Calculated properties

Q: What does r2SCAN+U give for Magnéli phase Ti$_{9}$O$_{17}$?
A: The total magnetic moment per atom is 0.00 μB per atom.

Q: What does r2SCAN+rVV10 with HSE06 band edges give for P42/mnm MnO2(110) on C2/m Ga2O3(100)?
A: The valence band offset ΔE$_{v}$ (positive if lower in Ga$_{2}$O$_{3}$) is -0.465 eV and the conduction band offset ΔE$_{c}$ (positive if lower in Ga$_{2}$O$_{3}$) is -2.86 eV.

Q: What does r2SCAN meta-GGA give for monoclinic ZrTi$_{3}$Nb$_{3}$ (P2$_{1}$/m, no. 11)?
A: The minimum nearest-neighbour distance is 2.654 Å.

Q: What does r2SCAN+rVV10 give for monoclinic Na$_{3}$Ce$_{2}$ScSe$_{6}$ (C2/m, no. 12)?
A: The largest local spin moment inside an integration sphere is 1.01 Bohr magnetons.

Q: What does r2SCAN meta-GGA give for a neutral vacancy on the Si sublattice (V$_{\mathrm{Si}}$) in cubic CoNi$_{3}$Si$_{8}$ (Pm-3m, no. 221) (Si-rich limit)?
A: The formation energy of the unrelaxed defect is 1.48 eV and the change in total magnetic moment is 0.0 Bohr magnetons.

Q: What does r2SCAN meta-GGA give for Ta5Nb2W5 (C2/m)?
A: The L* value is 78, the a* coordinate in CIELAB color space is 1, the CIE 1976 b* coordinate is 2 and the metric chroma C*$_{ab}$ is 3.

Task: estimate the r2SCAN meta-GGA result for rhombohedral Ta$_{6}$Cr$_{7}$ (R-3m, no. 166).
Answer: abs. cross section per particle volume (small sphere in water, 400–700 nm) 8.6 μm²/μm³ and abs. cross section per particle volume (small sphere in water, 700–1350 nm) 3.1 μm²/μm³

Task: estimate the r2SCAN with the coupling to phonons result for tetragonal Ca$_{4}$In$_{2}$N (I4$_{1}$/amd, no. 141).
Answer: electronic heat capacity coefficient γ$_{el}$ (r2SCAN functional) 6.19 mJ/(mol K²)

Q: What does HSE06 hybrid DFT give for tetragonal LaCo$_{2}$Ge$_{2}$ (I4/mmm, no. 139)?
A: The softest optical mode frequency at q = 0 (negative if unstable) is 135.3 1/cm.

Task: estimate the r2SCAN meta-GGA result for orthorhombic K$_{2}$Cu$_{2}$ZrTe$_{4}$ (Fmm2, no. 42).
Answer: high-frequency dielectric constant ε$_{∞}$ (r2SCAN) 8.78

Task: estimate the vdW-DF-C09 result for trigonal SnPbS$_{4}$ (P3m1, no. 156) (2/2 SL).
Answer: volume per atom 22.9 Å^3/atom

Task: estimate the r2SCAN meta-GGA result for La3YMg4 (P4/mmm).
Answer: abs. cross section per particle volume (small sphere in water, 400–700 nm) 20 μm²/μm³ and abs. cross section per particle volume (small sphere in water, 700–1350 nm) 4.7 μm²/μm³

Task: estimate the r2SCAN meta-GGA result for orthorhombic VRu$_{3}$P$_{2}$ (Pmc2$_{1}$, no. 26) (remark: metallic, and in good metals electrons carry most of the heat).
Answer: B/G 2.17, compressional wave velocity 6.67 km s⁻¹, shear wave velocity 3.57 km s⁻¹, average speed of sound 3.98 km s⁻¹, Debye temperature θ$_{D}$ 503 K and lower limit of lattice thermal conductivity 1.4 W/(m·K)

Q: What does r2SCAN+rVV10 with HSE06 band edges give for an Y atom occupying a Th lattice site (Y$_{\mathrm{Th}}$) in tetragonal thorium nitride iodide (P4/nmm, no. 129) (optimal growth conditions for forming the defect) (remark: further charges may be stable)?
A: The defect formation energy of the +3 charge state for E$_{F}$ at the valence band edge is -0.91 eV, the defect formation energy of the +1 charge state for E$_{F}$ at the valence band edge is 1.41 eV and the defect formation energy of the -1 charge state for E$_{F}$ at the valence band edge is 2.00 eV.

Task: estimate the r2SCAN+rVV10 with HSE06 band edges result for an O atom occupying an As lattice site (O$_{\mathrm{As}}$) in orthorhombic Sr$_{3}$AlAs$_{3}$ (Cmce, no. 64) (8f site at (0, 0.21, 0.4)).
Answer: charge-state transition level (+/-) referenced to the VBM 1.33 eV and charge-state transition level (+/-) under the CBM 0.25 eV

Q: What does r2SCAN meta-GGA give for tetragonal TiAuAg (I4mm, no. 107)?
A: The enthalpy of formation is -0.24 eV atom⁻¹.

Q: What does r2SCAN+rVV10 with HSE06 band edges give for a vacancy on the H sublattice (V$_{\mathrm{H}}$) in monoclinic C$_{12}$H$_{18}$Al$_{2}$Cl$_{6}$S$_{2}$ (C2/c, no. 15) (8f site at (0.05, 0.51, 0.22), in equilibrium with the host's decomposition products)?
A: The formation energy with the Fermi level at midgap is 2.32 eV.

Q: What does r2SCAN meta-GGA give for tetragonal MgIr$_{4}$Ge$_{6}$ (I-42m, no. 121)?
A: The abs. cross section per particle volume (small sphere in water, 400–700 nm) is 8.4 μm²/μm³ and the abs. cross section per particle volume (small sphere in water, 700–1350 nm) is 5.7 μm²/μm³.

Q: What does HSE06 hybrid DFT give for monoclinic MgReN$_{3}$ (P2$_{1}$, no. 4)?
A: The computed smallest direct gap is 2.77 eV.

Q: What does r2SCAN+SOC give for monoclinic titania (C2/m, no. 12)?
A: The volume per atom is 11.7 Å^3/atom.
Experiment gives TiO2 (P42/mnm) a volume of 10.40 Å³/atom (diffraction).

Task: estimate the r2SCAN meta-GGA result for Ca2AgGe (P4/mmm).
Answer: NN Ca–Ge separation 3.12 Å and NN Ca–Ag separation 3.20 Å

Task: estimate the r2SCAN+rVV10 result for TaAsO4 (C2/m).
Answer: formation energy relative to the convex hull 43 meV atom⁻¹, cohesive energy (E$_{coh}$) 6.13 eV atom⁻¹, density 6.38 g/cm³ and ΔH$_{f}$ (incl. SOC) -2.322 eV atom⁻¹

Task: estimate the r2SCAN meta-GGA result for MnNi6As (P4/mmm).
Answer: ω$_{p}$ 4.13 eV, Fermi-surface rms average of v$_{F}$ 3.69 ×10⁵ m/s, ρ$_{0λ}$ product 12.3 ×10⁻¹⁶ Ω m², smallest intraband plasma frequency 4.04 eV, maximum plasma energy ħω_p 4.31 eV and electrical resistivity times electron mean free path (ρ·λ) for transport along the best axis 11.3 ×10⁻¹⁶ Ω m²

Q: What does r2SCAN meta-GGA give for orthorhombic BaLaIn$_{6}$ (Pmm2, no. 25)?
A: The incompressibility is 43 GPa.